Calculated properties

Within r²SCAN, tetragonal Ca₂MgZn₃In₄ (P4̄m2) is found to have an absolute value of the nuclear quadrupole coupling constant of magnesium of 3.69 MHz and a highest nuclear quadrupole resonance frequency of magnesium of 1.11 MHz.
Within SevenNet-l3i5 (machine-learned potential), cubic Nb₂CrMn (Fm3̄m) is found to have an enthalpy of formation of 0.01 eV/atom.
Within HSE, orthorhombic BaDy₂CoO₅ (Immm) (remark: 4f moments left out) is found to have a size of the largest magnetic moment inside any cobalt atomic sphere of 2.47 Bohr magnetons.
monoclinic AgSc(CO₃)₂ (C2/c) was studied in r²SCAN, where its rms displacement of Ag along the a axis at 298 K equals 0.139 angstrom, its root mean square displacement (RMSD) of Ag along the crystallographic b axis at 298 K equals 0.151 angstrom, its root-mean-square displacement of silver along the c axis at 298 K equals 0.156 angstrom, its rms displacement of Sc along the a axis at 298 K equals 0.079 angstrom, its root mean square displacement (RMSD) of Sc along the crystallographic b axis at 298 K equals 0.088 angstrom and its root-mean-square displacement of scandium along the c axis at 298 K equals 0.077 angstrom.
Within r²SCAN, spinel nickel cobalt sulfide is found to have a reflectivity (450 nm) of 45 %, a reflectivity (550 nm) of 53 %, a reflectivity (633 nm) of 50 % and a reflectivity (650 nm) of 50 %.
cubic BaMgLaTaO₆ (F4̄3m) was studied in GGA-PBEsol, where its volume per atom equals 12.8 Å³/atom.
triclinic CoPt (P1̄) was studied in HSE, where its average DOS within approximately ±0.4 eV of the Fermi level equals 0.299 states/eV per atom, its DOS spin polarization near EF equals -20.26 % and its largest on-site spin moment equals 2.287 Bohr magnetons. Experimentally, CoPt (P4/mmm) has an ordered moment of 1.7 μB (powder, for Co, neutron diffraction).
orthorhombic TmNiGa (Pnma) was studied in r²SCAN (remark: metallic, and in good metals electrons carry most of the heat), where its electron thermal conductivity ke at room temperature (WF law) equals 18 W/(m·K), its bulk modulus divided by modulus of rigidity equals 3.25, its longitudinal wave velocity equals 3.95 km/s, its transverse wave speed cT equals 1.84 km/s, its average speed of sound equals 2.07 km/s, its ΘD equals 240 K and its κ_min equals 0.64 W/(m·K).
Within HSE, tetragonal Ta₄RhGa (I422) is found to have an average DOS within approximately ±0.4 eV of the Fermi level of 0.704 states/eV per atom.
BaLaSn2O6 (Fm-3m) (on the lattice of BaLaAl2O6) was studied in HSE, where its calculated Eg equals 0.00 eV.
trigonal HgTiTeO₆ (P3̄1c) was studied in r2SCAN + SOC, where its magnitude of the valence-band spin splitting equals 0.00 meV, its valence-band spin-splitting strength αv equals 0.00 eV Å, its conduction-electron spin splitting equals 0.00 meV and its k-linear conduction-band spin-splitting coefficient equals 0.00 eV Å.
Within r²SCAN, tetragonal Nb₅Ga₃(110) surface (I4/mcm) (terminated by 2 Nb, with Ga beneath and, on the other side, Nb₂Ga₂-terminated, with 2 Nb beneath) is found to have an averaged surface energy E_surf of 2.37 J m-2 and a mean surface stress (fxx + fyy)/2 (tension positive) of 3.0 N/m.
Within GGA-PBEsol, HfZr3Zn2N2 (Cm) is found to have an average DOS within approximately ±0.4 eV of the Fermi level of 0.473 states/eV per atom, a Hill shear modulus of 52.72 GPa, an E_VRH of 140.0 GPa, a highest Gamma-point phonon wavenumber of the calculated cell of 549.4 1/cm, a formation energy referenced to the R3̄m phases of Hf₂ZnN and Zr₂ZnN of -3.183 meV atom⁻¹ and a Hill-averaged Poisson ratio of 0.328.
Within r²SCAN, monoclinic CrGeS₃ (P2₁/m) is found to have a site-averaged Cr spin moment (incl. induced contributions) of 2.79 Bohr magnetons.
Within r2SCAN+rVV10 with HSE06 band edges, the Ag (110)/TiCoSb (110) contact, fit 3 (remark: this method failed a lab check: a barrier's change between two metals on one substrate) is found to have an electron injection barrier of 0.769 eV and a hole injection barrier of 0.631 eV.
Within Boltzmann equation in r2SCAN+rVV10, hexagonal WMoTe₄ (P6̄m2) (temperature: 300) is found to have an isotropically averaged lattice contribution to the thermal conductivity at room temperature (vdW-corrected r2SCAN) of 17.6 W/(m·K), a minimum over directions of the lattice thermal conductivity κl at room temperature from r2SCAN Boltzmann transport of 1.72 W/(m·K), a κL,max/κL,min at room temperature (r2SCAN, BTE) of 14.89, a mean phonon Γ/ω at room temperature (r2SCAN BTE) of 0.36 % and a wave-like tunneling fraction of the lattice thermal conductivity at room temperature from the Boltzmann transport equation with r2SCAN of 0.18 %.
LaBiS (P4/nmm) was studied in r2SCAN+rVV10, where its G equals 42 GPa and its modulus of elasticity equals 104 GPa.
monoclinic YLuCl₂Br₄ (C2) was studied in optB88-vdW, where its calculated Eg equals 3.33 eV.
monoclinic KCdUTe₃ (P2₁/m) was studied in r2SCAN+rVV10, where its K 3p electron count per atom (filled states) equals 6.0, its DOS-weighted average of E − E_VBM over occupied K 3p states equals -15.13 eV, its Cd 4d electron count per atom (filled states) equals 10, its DOS-weighted average of E − E_VBM over occupied Cd 4d states equals -9.93 eV, its U 6d electron count per atom (filled states) equals 2.1 and its U 5f electron count per atom (filled states) equals 3.2.
Within r²SCAN, monoclinic K₂CdP₂O₇ (C2/c) is found to have a high-frequency dielectric constant of 2.64, an ionic dielectric constant ε_ion of 5.22, an optical index n of 1.62, a birefringence magnitude of 0.008, a sub-bandgap reflectance of 0.057 and an optical polarizability of 14.0 Å³ per formula unit.
Within GGA-PBEsol, monoclinic Rb₄IrO₄(010) surface (C2/m) (9.7 Å thick film) (remark: doubtful: two programs disagree under PBEsol) is found to have a largest on-site spin moment of 1.130 Bohr magnetons.
monoclinic K₃La₂ScSe₆ (C2/m) was studied in r2SCAN+rVV10, where its enthalpy of formation equals -2.00 eV/atom.
Within r2SCAN+rVV10, tetragonal GeS₂ (germanium disulfide) (P4₂/nmc) (remark: without LO-TO splitting) is found to have a highest Γ-point phonon frequency of 463 1/cm.
Within r²SCAN, hexagonal TiNbCP (P6₃mc) is found to have an enthalpy of formation of -1.05 eV/atom.
trigonal Ga₂Al₂P₃As(112̄0) surface (P3m1) (7.8 Å thick film) was studied in GGA-PBEsol, where its E_vac − E_VBM equals 5.62 eV.
orthorhombic SrPtP₂ (Cmcm) was studied in r²SCAN, where its Sr 4d PDOS at EF (states/eV/Sr atom) equals 0.20, its Pt 5d PDOS at EF (states/eV/Pt atom) equals 0.053 and its P 3p PDOS at EF (states/eV/P atom) equals 0.15.
Within r²SCAN, cubic PtBe (P2₁3) is found to have a crystallographic density Dx of 14.34 g cm⁻³, an E_coh of 5.39 eV/atom and a density of states at the Fermi level of 0.281 per eV per atom.
Within r2SCAN+D3(BJ)+SOC, orthorhombic SrCaAuAl (Amm2) is found to have an average DOS within approximately ±0.2 eV of the Fermi level of 0.766 states/eV per atom and an average band velocity magnitude at EF of 4.173 10⁵ m/s.
Within GGA-PBEsol, trigonal Pb₃Sn₃S₄Se₂ (P3m1) (uniaxially strained by -2% along [112̄0]) is found to have a strain-induced change in total energy of 1.928 meV atom⁻¹ and a σ (uniaxial, tension positive) of -1.205 GPa.
Ga2Al4O9 (P-3c1) (temperature: 300) was studied in Boltzmann equation in r2SCAN, where its r2SCAN BTE lattice thermal conductivity at room temperature, averaged over x, y and z equals 15.65 W/(m·K), its lowest directional κL at room temperature (r2SCAN) equals 14.6 W/(m·K), its κL,max/κL,min at room temperature (r2SCAN, BTE) equals 1.22, its mean phonon Γ/ω at room temperature (r2SCAN BTE) equals 1.10 % and its wave-like tunneling fraction of the lattice thermal conductivity at room temperature from the Boltzmann transport equation with r2SCAN equals 5.00 %.
tetragonal MoPt₂Cu(110) surface (P4/mmm) (7.8 Å thick film) was studied in SOGGA, where its average DOS within approximately ±0.2 eV of the Fermi level equals 0.939 states/eV per atom.
A self-trapped hole (STH) in monoclinic Bi(HSeO₃)(SeO₃) (Cc) was studied in r2SCAN+rVV10, where its self-trapping energy EST equals 0.88 eV, its trap level above the valence band edge equals 2.39 eV, its lattice distortion energy equals 1.51 eV and its hopping barrier equals 0.56 eV.